First-principles data

| Compound | Space group | System | Theory | Remark | Electronic heat capacity coefficient γ [mJ/(mol K²)] | observed |
|---|---|---|---|---|---|---|
| Zr₄FeAl₂O | P-3m1 | - | PBEsol+DMFT | - | 11.720 | - |
| 1T-PdSe₂ | - | pressure: 4 GPa | PBEsol+DMFT | - | 3.102 | - |
| TaMoAs2 | Imm2 | - | PBEsol+DMFT | - | 3.568 | - |
| CaNi2As2 | P4/nmm | -1.5% biaxial strain in the (001) plane | PBEsol+DMFT | - | 8.545 | CaNi2As2 (I4/mmm): Sommerfeld coefficient 9.3 mJ/(mol K²) (from 2 to 10 K, from the heat capacity, on a single crystal) |
| CaFeSb₂ | P4/nmm | - | PBEsol+DMFT | - | 12.512 | - |
| IrCo2PdGa4 | C2/m | R-3m order | PBEsol+DMFT | - | 43.088 | - |
| FeCo₂AlC | P4/mmm | ε_biax = -2% in the (100) plane | PBEsol+DMFT | - | 20.940 | - |
| Ba₂NiPd₃P₈ | P-4m2 | - | PBEsol+DMFT | - | 9.24 | - |
| LaCo2Sn2B | P4/mmm | - | PBEsol+DMFT | - | 22.986 | - |
| B1 TiC | - | - | PBEsol+DMFT | - | 0.678 | Sommerfeld coefficient 0.51 mJ/(mol K²) (B1 (NaCl type)) |
| Ti2TaAl | P4/mmm | - | PBEsol+DMFT | - | 10.688 | - |
| PbNiBiF | P4/nmm | [001] axis strained by +1.5%, remaining dimensions unchanged | PBEsol+DMFT | - | 8.004 | - |
| WCo | P63/mmc | (10-10) surface, 4.1 Å film | PBEsol+DMFT | - | 13.090 | - |
| RuNi3Cu2 | P3m1 | - | PBEsol+DMFT | - | 37.650 | - |
| Mn2Fe5Co | P3m1 | - | PBEsol+DMFT | - | 37.568 | - |
| Fe₅Sn₂Si | Cmmm | uniaxial strain ∥ [010]: -1.5% | PBEsol+DMFT | not the ground state | 56.088 | - |
| HfNb₂N | P4/nmm | - | PBEsol+DMFT | - | 6.680 | - |
| Nb2BiS6 | C2/m | - | PBEsol+DMFT | - | 3.024 | - |
| YHfNb₂Ge₂ | P4mm | - | PBEsol+DMFT | - | 9.690 | - |
| Co₂CuAl₂ | I4/mmm | (110) surface, 4.0-Å-thick slab | PBEsol+DMFT | - | 41.615 | - |
| YRu3AlSn | P-6m2 | - | PBEsol+DMFT | - | 22.398 | - |
| TaW₂MoP₄ | C2 | - | PBEsol+DMFT | - | 10.200 | - |
| Hf4TiMo | Amm2 | at 8 GPa | PBEsol+DMFT | - | 18.204 | - |
| LiBaNb₂O₆ | P4/mmm | - | PBEsol+DMFT | - | 6.11 | - |